{"formula": "HfPt2Se5Te", "sg": "Cm", "xc": "BEEF-vdW", "hole mass (harmonic mean over directions) [m_e]": 0.692}
{"formula": "AgHg2BS4", "sg": "Pmn21", "xc": "PBEsol", "hole mass (harmonic mean over directions) [m_e]": 0.358, "shear modulus (Hill average) [GPa]": 22.82, "Young's modulus (Hill average) [GPa]": 61.88, "Poisson's ratio (Hill average)": 0.356, "longitudinal speed of sound in a polycrystal [km/s]": 3.912, "transverse speed of sound in a polycrystal [km/s]": 1.850}
{"formula": "InSe", "sg": "C2/m", "case": "-1.5% biaxial strain in the (100) plane, other dimensions held", "xc": "rVV10", "remark": "doubtful: it relaxed to a cell whose proportions differ from the given one's by over 8%", "hole mass (harmonic mean over directions) [m_e]": 0.240, "energy relative to the unstrained cell [meV/atom]": 2.971, "mean in-plane stress, positive in tension [GPa]": -1.179, "expt.": "unstrained InSe (3-layer polytype, R3m): hole mass 0.73 m_e (in the basal plane, photoluminescence of acceptor levels)"}
{"formula": "Hf₃PtS₇Se", "sg": "P3m1", "xc": "r²SCAN+D3(BJ)", "hole mass (harmonic mean over directions) [m_e]": 0.326, "shear modulus (Hill average) [GPa]": 29.41, "Young's modulus (Hill average) [GPa]": 71.71, "elastic constant C11 [GPa]": 163.8, "elastic constant C12 [GPa]": 35.09}
{"formula": "CsNa2LaI6", "sg": "R3", "xc": "HLE17", "remark": "doubtful", "hole mass (harmonic mean over directions) [m_e]": 3.160}
{"formula": "Pb₂SnSTe₂", "sg": "P3m1", "xc": "PBEsol", "remark": "doubtful: the gap is so narrow that the bands may be inverted", "hole mass (harmonic mean over directions) [m_e]": 0.080}
{"formula": "Ba2MgB2O6", "sg": "R-3m", "xc": "r2SCAN", "hole mass (harmonic mean over directions) [m_e]": 1.332}
{"formula": "C2H6Zn", "sg": "P21/c", "xc": "LDA", "remark": "doubtful", "hole mass (harmonic mean over directions) [m_e]": 1.936}
{"formula": "Cs2Au2SeS5", "sg": "C2", "xc": "r2SCAN", "remark": "doubtful", "hole mass (harmonic mean over directions) [m_e]": 2.172}
{"formula": "CuLu3Sb2Te2", "sg": "P-4m2", "xc": "r2SCAN", "hole mass (harmonic mean over directions) [m_e]": 0.947}
{"formula": "C₁₈H₁₀Cl₂O₂S₂", "sg": "P1̄", "xc": "r²SCAN+D3(BJ)", "remark": "doubtful", "hole mass (harmonic mean over directions) [m_e]": 5.800}
{"formula": "Cu₃AgCd₂Si₂Se₈", "sg": "C2", "xc": "PBEsol", "remark": "doubtful: the gap is so narrow that the bands may be inverted", "hole mass (harmonic mean over directions) [m_e]": 0.160}
{"formula": "Cd₃MgS₃Te", "sg": "R3m", "xc": "r2SCAN", "hole mass (harmonic mean over directions) [m_e]": 0.409}
{"formula": "CsRbSn2O3", "sg": "R-3m", "xc": "r²SCAN-L", "hole mass (harmonic mean over directions) [m_e]": 0.279}
{"formula": "SrMg₂Te₃", "sg": "P3̄m1", "xc": "PBEsol", "hole mass (harmonic mean over directions) [m_e]": 0.280, "shear modulus (Hill average) [GPa]": 26.11, "Young's modulus (Hill average) [GPa]": 65.54, "elastic constant C11 [GPa]": 75.84, "elastic constant C12 [GPa]": 27.06}
{"formula": "Na₂HOBr", "sg": "P2₁/m", "xc": "r²SCAN+D4", "remark": "doubtful", "hole mass (harmonic mean over directions) [m_e]": 0.982}
{"formula": "Zn₃CdO₂S₂", "sg": "C2", "xc": "PBEsol", "hole mass (harmonic mean over directions) [m_e]": 0.357, "shear modulus (Hill average) [GPa]": 29.77, "Young's modulus (Hill average) [GPa]": 81.17, "highest zone-centre vibration of the computed cell [cm⁻¹]": 464.4, "energy of mixing from Cd2OS and Zn2OS in the I-42d structure [meV/atom]": 4.310, "Poisson's ratio (Hill average)": 0.363}
{"formula": "SOCl2", "sg": "P21/c", "case": "at 1 GPa", "xc": "HSE06+D3", "remark": "doubtful", "hole mass (harmonic mean over directions) [m_e]": 4.723}
{"formula": "LiLu2RuO6", "sg": "C2/m", "xc": "r2SCAN", "hole mass (harmonic mean over directions) [m_e]": 1.839, "largest spin moment on one atom [μB]": 2.068}
{"formula": "CaO₃", "sg": "Aea2", "xc": "LDA", "hole mass (harmonic mean over directions) [m_e]": 1.741}
{"formula": "CsRbNa2S2", "sg": "P4mm", "xc": "SG4", "hole mass (harmonic mean over directions) [m_e]": 1.257, "shear modulus (Hill average) [GPa]": 11.48, "Young's modulus (Hill average) [GPa]": 29.39, "elastic constant C11 [GPa]": 42.08, "elastic constant C12 [GPa]": 7.35}
{"formula": "Sn2SiGeO8", "sg": "I-4m2", "xc": "r²SCAN+D3(BJ)-ATM", "hole mass (harmonic mean over directions) [m_e]": 2.723}
{"formula": "Hf₂SnGeO₈", "sg": "I4̄m2", "case": "shear strain of +1.5% between the [110] and [001] directions", "xc": "vdW-DF2", "remark": "doubtful", "hole mass (harmonic mean over directions) [m_e]": 1.630}
{"formula": "rhombohedral S", "case": "(0001) biaxial strain, ε = +0.75%", "xc": "r²SCAN+D3(BJ)", "hole mass (harmonic mean over directions) [m_e]": 2.344, "energy relative to the unstrained cell [meV/atom]": 0.189, "mean in-plane stress, positive in tension [GPa]": 0.266}